DFT results

Compound; Space group; Case; Method; Result; lab value
β-AgCuPO4; -; -; r2SCAN; "energy above hull 6 meV/atom; cohesive energy 4.57 eV/atom; density 5.24 g/cm³"; -
La2AsS; #123; -; HISS; calculated band gap 0.0 eV; -
K2P2S6; #71; -; r2SCAN+rVV10; "mean Bader basin volume (K) 21.8 Å³; mean Bader basin volume (P) 10.1 Å³; mean Bader basin volume (S) 31.3 Å³"; -
Pd; #225; V_Pd^×, Pd-rich; r2SCAN; defect formation energy 1.2 eV; Pd (Fm-3m): vacancy formation energy 1.85 eV (by positron annihilation)